First-principles data

r²SCAN+U run on O2V (Cc, monoclinic) finished: energy of formation = -2.4 eV per atom [experiment: V2O4 (P21/c): formation enthalpy -342 kcal/mol (298 K)]
r²SCAN run on anti-CdCl2-type Cs2O finished: energy of formation = -1.1 eV per atom [experiment: formation enthalpy -1.195 eV/atom (298 K, thermochemical tables)]
PET-OMat-S (machine-learned potential) run on MoNb2Ta4 (Cmmm, orthorhombic) finished: energy of formation = 0.1 eV per atom
r²SCAN+rVV10 run on MgNb2Ru3 (P4/mmm, tetragonal) finished: energy of formation = -0.3 eV per atom